Calculated properties

Na3NbF8 (C2/c); DFT (r2SCAN); hole mass (normal to the ab plane): 12 m_e; hole mass (along a): 36 m_e; hole mass (along b): 50 m_e
(105)-oriented YFe2Si2 surface (I4/mmm), non-spin-polarized; DFT-PBEsol; surface energy: 2.15 J/m2
Ca2MgMoO6 (C2/m); r2SCAN shifted to the HSE06 gap; onset of direct absorption at 1 per μm: 4.02 eV; computed onset above band gap: 0.31 eV; onset of direct absorption at 10 per μm: 4.21 eV; direct absorption at 589 nm: 0.00 per μm; efficiency of an ideal solar cell 0.5 μm thick by direct absorption: 0.1 %
KCoTiSe3 (P21/m); DFT (r2SCAN); largest spin moment within a sphere: 1.84 μB
(001)-oriented sodium ditellurite surface (C2/c), outermost layer O, subsurface Te, Na, 2 O, O, Te, Na, 2 O, Na, Te, O, 2 O, Na, Te, O and TeO, from the bulk band edges; hybrid DFT (HSE06); surface ionization energy: 5.93 eV
C7H9NO2S (P1), external pressure of 2 GPa; rev-vdW-DF2; computed smallest direct gap: 4.008 eV
Bi2Ge3O9 (P63/m), (0001) in-plane biaxial strain of +1.5%; DFT (r2SCAN); volume: 15.3 Å³/atom; vs experiment: unstrained Bi2Ge3O9 (P63/m): volume 14.86 Å³/atom (diffraction)
LiHgInBr4 (C2/m); r2SCAN+rVV10; energy above hull: 125 meV/atom; cohesive energy: 2.51 eV/atom; density: 4.61 g/cm³; formation energy with spin-orbit coupling: -0.932 eV/atom
AlIn3N4 (Amm2); DFT (LDA); computed band gap: 0.42 eV
RbCr5S8 (C2/m); DFT (r2SCAN); vibrational free energy (50 K): 44 meV/atom; vibrational free energy (100 K): 42 meV/atom; vibrational free energy (200 K): 29 meV/atom; vibrational free energy (298 K): 7 meV/atom; vibrational free energy (600 K): -102 meV/atom; vibrational free energy (1000 K): -304 meV/atom
Ti8Ta2Nb (C2/m); DFT (r2SCAN); resistivity times mean free path along worst axis: 14.8 ×10⁻¹⁶ Ω m²; spin polarisation of current: -3 %
BaSn2Ta4O13 (Cm), temperature: 300; Boltzmann equation in PET-MAD, on a structure that the potential relaxed and DFT didn't; share of the lattice thermal conductivity that is tunnelling between modes at 300 K by the Boltzmann equation in a learned potential: 38.35 %; share of the heat-carrying phonons' scattering that is by four-phonon collisions at 300 K by the Boltzmann equation in a learned potential: 14.4 %; free path beyond which half of the heat is carried at 300 K by the Boltzmann equation in a learned potential: 2.4 nm; lattice thermal conductivity along a at 300 K by the Boltzmann equation in a learned potential: 1.39 W/(m K); lattice thermal conductivity along b at 300 K by the Boltzmann equation in a learned potential: 1.24 W/(m K); lattice thermal conductivity along c at 300 K by the Boltzmann equation in a learned potential: 1.50 W/(m K)
Cr3Pt5 (Cmmm); r2SCAN + spin-orbit coupling; magnetic anisotropy constant: 3.84 MJ/m³; magnetic anisotropy energy: 0.93 meV per magnetic atom; magnetic anisotropy field: 31 T; magnetic hardness parameter: 6.98; bound on the energy product: 20 kJ/m³; spin magnetisation: 0.31 T
PdSb2O6 (P42/mnm), for T = 600 K; DFT (r2SCAN); frequency below which heat is carried (50%): 88 cm-1; frequency below which heat is carried (90%): 193 cm-1
Mn3Pt4Al (I4/mmm); DFT (r2SCAN); mean Bader basin volume (Mn): 10.2 Å³; mean Bader basin volume (Pt): 20.4 Å³; mean Bader basin volume (Al): 5.3 Å³
Mn2AsTe2 (R-3m); r2SCAN+rVV10; states at the Fermi level per eV per atom of its element (Mn 3d): 0.16; states at the Fermi level per eV per atom of its element (As 4s): 0.016; states at the Fermi level per eV per atom of its element (As 4p): 0.30; states at the Fermi level per eV per atom of its element (Te 5s): 0.006; states at the Fermi level per eV per atom of its element (Te 5p): 0.58